{"formula": "LiCrO2", "sg": "Pnma, orthorhombic", "case": "temperature: 300, grain: 20", "xc": "r²SCAN", "remark": "without scattering by spins", "phonon thermal conductivity κph in the direction where it is highest, from the Boltzmann equation with r2SCAN at 300 K [W/mK]": 19.67, "κL (avg., isotopically pure, 300 K, r2SCAN-BTE) [W/mK]": 14.82, "κL along a at 300 K (BTE, r2SCAN) [W/mK]": 12.30, "BTE-calculated b-direction phonon thermal conductivity κph at 300 K in r2SCAN [W/mK]": 19.67, "phonon thermal conductivity along the c axis at 300 K from r2SCAN Boltzmann transport calculations [W/mK]": 11.80}
{"formula": "CdGa4ON4", "sg": "Cmc2_1, orthorhombic", "case": "temperature: 300", "xc": "r²SCAN", "phonon thermal conductivity κph in the direction where it is highest, from the Boltzmann equation with r2SCAN at 300 K [W/mK]": 41.18, "κL (avg., isotopically pure, 300 K, r2SCAN-BTE) [W/mK]": 32.78, "four-phonon contribution to the total scattering rate of heat-carrying phonons at 300 K (BTE, r2SCAN) [%]": 7.3, "phonon mean free path at 50% cumulative lattice thermal conductivity at 300 K (BTE, r2SCAN) [nm]": 55.5, "κL along a at 300 K (BTE, r2SCAN) [W/mK]": 41.18, "BTE-calculated b-direction phonon thermal conductivity κph at 300 K in r2SCAN [W/mK]": 13.22}
{"formula": "InGeTe3", "sg": "R-3, rhombohedral", "case": "temperature: 300", "xc": "r²SCAN+rVV10", "phonon thermal conductivity κph in the direction where it is highest, from the Boltzmann equation with r2SCAN at 300 K [W/mK]": 2.30, "κL (avg., isotopically pure, 300 K, r2SCAN-BTE) [W/mK]": 1.79, "four-phonon contribution to the total scattering rate of heat-carrying phonons at 300 K (BTE, r2SCAN) [%]": 6.0, "phonon mean free path at 50% cumulative lattice thermal conductivity at 300 K (BTE, r2SCAN) [nm]": 37.0, "κL along a at 300 K (BTE, r2SCAN) [W/mK]": 2.30, "BTE-calculated b-direction phonon thermal conductivity κph at 300 K in r2SCAN [W/mK]": 2.30, "experimental value": "thermal conductivity 0.75 W/(m K) (polycrystal, 95% dense, 295 K, laser flash)"}
{"formula": "Ba3AlN3", "sg": "P2_1/c, monoclinic", "case": "temperature: 300", "xc": "r²SCAN", "phonon thermal conductivity κph in the direction where it is highest, from the Boltzmann equation with r2SCAN at 300 K [W/mK]": 2.02, "κL (avg., isotopically pure, 300 K, r2SCAN-BTE) [W/mK]": 1.73, "four-phonon contribution to the total scattering rate of heat-carrying phonons at 300 K (BTE, r2SCAN) [%]": 6.3, "phonon mean free path at 50% cumulative lattice thermal conductivity at 300 K (BTE, r2SCAN) [nm]": 23.7, "κL along a at 300 K (BTE, r2SCAN) [W/mK]": 1.41, "BTE-calculated b-direction phonon thermal conductivity κph at 300 K in r2SCAN [W/mK]": 1.80}
{"formula": "EuGd2Te4", "sg": "Pnma, orthorhombic", "case": "temperature: 300", "xc": "r²SCAN", "remark": "without scattering by spins", "phonon thermal conductivity κph in the direction where it is highest, from the Boltzmann equation with r2SCAN at 300 K [W/mK]": 1.26, "κL (avg., isotopically pure, 300 K, r2SCAN-BTE) [W/mK]": 0.83, "κL along a at 300 K (BTE, r2SCAN) [W/mK]": 0.49, "BTE-calculated b-direction phonon thermal conductivity κph at 300 K in r2SCAN [W/mK]": 1.26, "phonon thermal conductivity along the c axis at 300 K from r2SCAN Boltzmann transport calculations [W/mK]": 0.73}